Computed values

evGW0 from r2SCAN predicts that bismuth niobate (BiNbO4) (C2/c, monoclinic) has a least direct gap by evGW0 of 4.17 eV. Experiment gives BiNbO4 (P-1) a band gap of 3.36 eV (powder, diffuse reflectance).